La3HfN4 in Pmn21, no. 31 by r2SCAN → resistivity–mean free path product along the worst axis 148 ×10⁻¹⁶ Ω m², degree of transport spin polarisation 19 %
Ba2AcPaAs4 in P2/m, no. 10 by r2SCAN+rVV10 shifted to the HSE06 gap → calculated E_onset − Eg 0.35 eV, optical absorption edge at 10 μm⁻¹ (direct transitions only) 1.27 eV, absorption coefficient at 589 nm from direct transitions 31 per μm, limiting efficiency of a 0.5-micrometre-thick solar cell based on the direct absorption spectrum 11.9 %
SrZr(BO3)2 in R-3, no. 148 by r2SCAN → maximum phonon frequency 1395 cm-1, highest longitudinal-optic mode frequency at the Brillouin zone centre 1395 cm-1, average phonon frequency 504 cm-1, ΘD from the first moment of the phonon DOS 967 K, widest gap in the phonon density of states 228 cm-1, zero-point vibrational energy 93.8 meV/atom
HfNbC in Pmn21, no. 31 by r2SCAN → zz component of the Hf electric-field-gradient tensor in its principal axis system 30.5 ×10²¹ V/m², electric field gradient asymmetry η at the hafnium nucleus 0.68, Hf quadrupolar coupling magnitude 2484 MHz, position of the highest-frequency peak in the hafnium NQR spectrum 506 MHz, zz component of the Nb electric-field-gradient tensor in its principal axis system 13.2 ×10²¹ V/m², electric field gradient asymmetry η at the niobium nucleus 0.90
crystalline Nb3Ru on amorphous HfO2 with 4.5 O/nm² between them by r2SCAN with HSE06 band edges (remark: a learned potential made the glass; doubtful) → barrier height ΦBp 3.776 eV
shandite-type Ni3Pb2Se2 in R-3m, no. 166 by HSE06 → highest Ni on-site moment magnitude within atom-centered spheres 0.53 μ_B
C14H17NO in P-1 by r2SCAN+rVV10 → mh* (5° from b) 4.3 m0, m* of holes at 15° from the a-axis 11 m0, mh* (10° from c*) 18 m0
MgAl3 in P4/mmm, spin-orbit: if heavy by r2SCAN with the coupling to phonons → r2SCAN electronic specific heat coefficient γ, including any spin-orbit correction 5.02 mJ/(mol K²)
Ag2Te in P212121 by r2SCAN → ΔHf -0.10 eV atom⁻¹; vs lab value: Ag2Te (P21/c): formation enthalpy = -37.3 kJ/mol, or -0.129 eV per atom
Ba6BiP2Br3 in C2/m, no. 12 by r2SCAN+rVV10 → Ba 5p electron count per atom (filled states) 6.0, occupied Ba 5p band centre relative to the VBM -13.53 eV, Bi 6s electron count per atom (filled states) 1.8, occupied Bi 6s band centre relative to the VBM -9.20 eV, Bi 6p electron count per atom (filled states) 5.0, occupied Bi 6p band centre relative to the VBM -0.71 eV
Ti2Mo2C3 in R-3m, no. 166, carbon-site boron (next to 6 Ti), on 1 of 12 sublattice sites by mBEEF (remark: doubtful: it includes the strain energy of another functional's geometry) → substitutional energy 1.32 eV
4H-SnSe2 in P63mc by r2SCAN+rVV10 → mean net atomic charge of Sn from Bader analysis 1.37 e, mean net atomic charge of Se from Bader analysis -0.68 e
melt-quenched amorphous Fe0.78W0.05P0.17 by r2SCAN (remark: a learned potential made the glass) → mass density 8.05 g/cm³
Y8IrAg2 in C2/m, no. 12 by r2SCAN → total magnetic moment per atom 0.08 Bohr magnetons per atom
NaLiAu2F8 in C2/m, no. 12, biaxial ε∥ = +3.6%, (001) plane by SevenNet-0 (machine-learned potential) (remark: without LO-TO splitting) → ω_max(Γ) 546 cm-1
α-Al2O3 in R-3c, no. 167, vacancy–nitrogen complex (Va(Al)–N(O)) by HSE06 (remark: N_O–v_Al(+2) can rearrange into a lower defect; N_O–v_Al can rearrange into a lower defect; v_Al can rearrange into a lower defect) → pair binding energy for N(O)^{2+} + Va(Al)^{0} -> (N(O)–Va(Al))^{2+} (energy cost of separating the pair) 5.61 eV
Sr3P6O6N8 in P-3, no. 147, absolute temperature 600 K by r2SCAN → intragranular κ_lat along the a axis (grain size 100 nm) 2.2 W m⁻¹ K⁻¹, single-grain lattice thermal conductivity κl (b axis, 100 nm grain) 2.2 W m⁻¹ K⁻¹, phonon thermal conductivity in the c direction inside one 100 nm grain 1.1 W m⁻¹ K⁻¹
bixbyite La2O3 by r2SCAN0 → ΔHf -3.75 eV atom⁻¹; vs lab value: La2O3 (A-type, P-3m1): formation enthalpy = -1793.7 kJ/mol (298 K)
Sr2CaMg5 in I4/mmm, no. 139 by r2SCAN → ε1 at 633 nm -9.8, ε″(633 nm) 11
ZnCrSi4O10 in P4/ncc, no. 130 by HSE06 → highest Cr on-site moment magnitude within atom-centered spheres 3.12 μ_B
H4SnNI3 in R3, no. 146, using the H4SnNBr3 cell parameters by GAM → lowest zone-center optical phonon frequency (negative if imaginary) 32.81 cm-1
half-Heusler YbPdSb by r2SCAN → reflectance (λ = 450 nm) 38 %, reflectance (λ = 550 nm) 32 %, reflectance (λ = 633 nm) 28 %, reflectance (λ = 650 nm) 27 %
Rb3AgCd2F9 in P-3m1 by r2SCAN → Ag magnetic moment 0.54 μ_B
Zr2PdCu3Al2 in P3m1, no. 156 by EAM (force field) → lowest zone-center optical phonon frequency (negative if imaginary) 80.00 cm-1